Simulation summary

We ran PBEsol+DMFT on CoAgAl2 (Cmme) and found that its electronic heat capacity coefficient γ is 1.504 mJ/(mol K²). When cubic NbCo2Ir (Fm-3m, No. 225) (same cell size and shape as NbCo2Al) is calculated with PBEsol+DMFT, the electronic heat capacity coefficient γ is 87.60 mJ/(mol K²). We ran PBEsol+DMFT on cubic MnGa4 (Im-3m, No. 229) ((001)-plane biaxial strain: +1%) and found that its electronic heat capacity coefficient γ is 19.625 mJ/(mol K²). When MnGa4 (Im-3m) is measured, the Sommerfeld coefficient is 9.15 mJ/(mol K²) (at low temperatures, by relaxation calorimetry, on several crystals glued together). When trigonal CV2 (P-3m1, No. 164) (uniaxially strained by +1% along [0001]) is calculated with PBEsol+DMFT, the electronic heat capacity coefficient γ is 3.066 mJ/(mol K²). Experimentally, unstrained VC0.5 (alloy, orthorhombic, Pbcn) has a Sommerfeld coefficient of 2.27 mJ/(mol K²). We ran PBEsol+DMFT on tetragonal CrPt2 (I4/mmm, No. 139) and found that its electronic heat capacity coefficient γ is 14.643 mJ/(mol K²). When the (001) surface plane of cubic Co4AgSe8 (F-43m, No. 216) (5.0 Å thick) is calculated with PBEsol+DMFT, the electronic heat capacity coefficient γ is 45.23 mJ/(mol K²). We ran PBEsol+DMFT on PbCr2O6 (P-31m) and found that its electronic heat capacity coefficient γ is 46.458 mJ/(mol K²). We ran PBEsol+DMFT on Ag2PdSn (P4/mmm) and found that its electronic heat capacity coefficient γ is 3.320 mJ/(mol K²). When the (100) surface plane of tetragonal BaFeCoP2 (I-4m2, No. 119) (5.6 Å thick) is calculated with PBEsol+DMFT, the electronic heat capacity coefficient γ is 17.335 mJ/(mol K²). When cubic TiAgCu4 (F-43m, No. 216) is calculated with PBEsol+DMFT, the electronic heat capacity coefficient γ is 15.186 mJ/(mol K²). When rhombohedral LuNi4Ga2Al (R-3m, No. 166) is calculated with PBEsol+DMFT, the electronic heat capacity coefficient γ is 8.904 mJ/(mol K²). We ran PBEsol+DMFT on the (010) surface plane of orthorhombic VNiGe (Pnma, No. 62) (3.6 Å thick) and found that its electronic heat capacity coefficient γ is 9.639 mJ/(mol K²).